- BaMnP2Se8 in P-3: r2SCAN largest spin moment on one atom 3.421 μB
- half-Heusler MgAuSn: PBEsol net moment 0.00 μB/atom
- Hf5PdSn3 in P6_3/mcm: r2SCAN electrons per atom (filled shells, Hf 5d) 3.1, band centre from the Fermi level (filled shells, Hf 5d) -2.05 eV, electrons per atom (filled shells, Pd 4d) 9.2, band centre from the Fermi level (filled shells, Pd 4d) -3.87 eV, electrons per atom (filled shells, Sn 5s) 1.3, band centre from the Fermi level (filled shells, Sn 5s) -8.07 eV
- ZrSn4S4Se6 in P3m1: PET-OMat-S+D3(BJ) (machine-learned potential) bulk modulus 30 GPa
- GaSeI in C2/m: HSE06+D3 mean distance from the Ga site to its 4 nearest neighbours 2.476 Å
- Ba2Zn2As2O in P63/mmc: r2SCAN mean longitudinal polar phonon 30 meV
- Zr3TiN4 in R-3m: r2SCAN plasma energy (a) 7.0 eV, plasma energy (c) 7.1 eV
- bischofite (MgCl2·6H2O): r2SCAN+rVV10 quadrupole coupling size (Cl) 4.48 MHz, highest NQR line (Cl) 2.24 MHz
- MgAgSb (magnesium silver antimonide) in I-4c2, antimony self-interstitial (Sb_i), under the most favorable growth conditions for the defect: r2SCAN with HSE06 band edges (remark: further charges may be stable) formation energy with Fermi level in mid gap 2.83 eV
- CdAlAsTe in R3m: PBEsol elastic constant C13 34.20 GPa, elastic constant C33 105.8 GPa, elastic constant C44 20.04 GPa, Poisson's ratio (Hill average) 0.309, longitudinal speed of sound in a polycrystal 4.077 km/s, transverse speed of sound in a polycrystal 2.142 km/s
- CrP4 (chromium tetraphosphide) in C2/c, (001) facet, thickness t = 5.3 Å: vdW-DF2 work function 5.34 eV
- SnNbTe6 in C2/m: r2SCAN+rVV10 barrier to sliding 5.55 meV/Å², barrier to sliding, at the harder gap if there are two 5.55 meV/Å²
- Sc2S3 (scandium sesquisulfide) in Fddd, for T = 300 K: r2SCAN frequency below which heat is carried (50%) 63 cm-1, frequency below which heat is carried (90%) 152 cm-1
- IF5 (iodine pentafluoride) in Cmc2_1, biaxial ε∥ = +2%, (001) plane: HSE06+BSE binding energy of the lowest direct exciton 2.975 eV, energy of the lowest bright exciton 3.627 eV, refractive index at 589 nm with excitons 1.597
- CO2 (carbon dioxide) in Pnma, under 2 GPa pressure: r2SCAN+D3(BJ) (remark: without LO-TO splitting) top optical phonon 2428 cm-1; vs experiment: CO2 (alpha-CO2 (cubic), Pa-3): highest zone-centre phonon = 2344 cm⁻¹ (film, 65 K, infrared transmission spectroscopy)
- ZrNiCuAl in F-43m, biaxial ε∥ = +0.75%, (001) plane: MACE-MPA-0 (machine-learned potential) lowest optical phonon at the zone centre (negative if imaginary) 118.4 cm⁻¹
- Zr2VCo3 in R-3m, neutral vacancy on the zirconium sublattice (v_Zr), periodic cell with 24 atoms: PBEsol density of states within about 0.4 eV of the Fermi level 0.959 states/eV per atom
- Sc3PdZn8 in R3m: r2SCAN plasma frequency 3.19 eV, rms Fermi velocity 3.53 ×10⁵ m/s, resistivity times mean free path 18.3 ×10⁻¹⁶ Ω m², lowest plasma frequency 3.03 eV, highest plasma frequency 3.26 eV, resistivity times mean free path along best axis 17.5 ×10⁻¹⁶ Ω m²
- cubic yttrium(III) oxide in Ia-3, manganese interstitial (Mn_i), under the most favorable growth conditions for the defect: r2SCAN with HSE06 band edges formation energy with Fermi level at valence band top (charge -1) 9.59 eV, formation energy with Fermi level at valence band top (charge -2) 15.27 eV, formation energy with Fermi level at valence band top (charge -3) 20.91 eV
- Al5C3N in P6_3mc: r2SCAN shifted to the HSE06 gap calculated onset above band gap 1.54 eV, onset of direct absorption at 10 per μm 4.14 eV, direct absorption at 589 nm 0.00 per μm, efficiency of an ideal solar cell 0.5 μm thick by direct absorption 3.5 %
- V11W2 in R-3m: r2SCAN site moments (W) -0.06 μB
- BaCu2F8 in C2: r2SCAN with spin–orbit coupling (remark: The undoped crystal's own electrons and holes change the coefficient by 10 μV/K or more up to 10¹⁹ per cm³ at 900 K, and the second set's often at heavier doping and lower temperature too. Those values hang on the gap, and on giving electrons and holes the same relaxation time. r2SCAN usually makes a gap too narrow. HSE06 gives these bands a gap of 3.42 eV; The holes are so heavy that they may hop rather than move in bands, which the calculation assumes) undoped Seebeck coefficient (best conducting, 600 K) 407 μV/K, undoped Seebeck coefficient (best conducting, 900 K) 356 μV/K, undoped Seebeck coefficient (second, 600 K) 374 μV/K, undoped Seebeck coefficient (second, 900 K) 340 μV/K, undoped Seebeck coefficient (third, 600 K) -569 μV/K, undoped Seebeck coefficient (third, 900 K) -456 μV/K
- Mg4Rh3Zn in I4/mmm: r2SCAN mean Bader charge (Mg) 1.58 e, mean Bader charge (Rh) -1.83 e, mean Bader charge (Zn) -0.81 e
- SrBi2ZrO6 in R3, CB electrons: r2SCAN with spin–orbit coupling Seebeck coefficient at 300 K (doping 1e+18 per cm³) -595 μV/K, Seebeck coefficient at 300 K (doping 1e+19 per cm³) -397 μV/K, Seebeck coefficient at 300 K (doping 1e+20 per cm³) -207 μV/K, Seebeck coefficient at 300 K (doping 1e+21 per cm³) -56 μV/K
- Gd2Ti4O11 in C2/c: r2SCAN vibrational free energy (50 K) 69 meV/atom, vibrational free energy (100 K) 68 meV/atom, vibrational free energy (200 K) 59 meV/atom, vibrational free energy (298 K) 44 meV/atom, vibrational free energy (600 K) -39 meV/atom, vibrational free energy (1000 K) -204 meV/atom
- K2MoCl2F4 in C2/m: r2SCAN+U field gradient Vzz (F) 6.86 ×10²¹ V/m², field gradient's asymmetry (F) 0.92
- Ru2ZnSi in Fm-3m: r2SCAN electrons per atom (filled shells, Ru 4d) 7.7, band centre from the Fermi level (filled shells, Ru 4d) -2.37 eV, electrons per atom (filled shells, Zn 3d) 9.9, band centre from the Fermi level (filled shells, Zn 3d) -7.34 eV, electrons per atom (filled shells, Si 3p) 2.8, band centre from the Fermi level (filled shells, Si 3p) -4.46 eV
- Sc6NS2 in P2_1/c: r2SCAN colour CIELAB (L*) 71, colour CIELAB (a*) 0.00, colour CIELAB (b*) 6, colour CIELAB (C*) 6
- BaCF in C2/m: r2SCAN elastic constant (C44) 6.5 GPa, elastic constant (C55) 24.0 GPa, elastic constant (C66) 21.5 GPa, elastic constant (C15) -7.7 GPa, elastic constant (C25) -1.8 GPa, elastic constant (C35) -8.2 GPa
- GdPd3 in Pm-3m: vdW-DF-cx (remark: in its own antiferromagnetic order) net moment 0.00 μB/atom; vs experiment: saturation moment per atom = 1.75 μB (cubic AuCu3 type, 1.8 K, isothermal magnetisation)
- Sc4InGaO in Cmcm: r2SCAN interband ε2 (3 eV) 12, interband ε2 (5 eV) 7.7
- NH4Cu4(PO3F)4Cl in P4/nmm: r2SCAN, with a whole hole cross-section at the first peak of the O K edge with a whole hole 0.162 Mb, first peak of the O K edge with a whole hole 530.78 eV, first inflection of the O K edge with a whole hole 530.4 eV, tallest peak of the O K edge with a whole hole 537.6 eV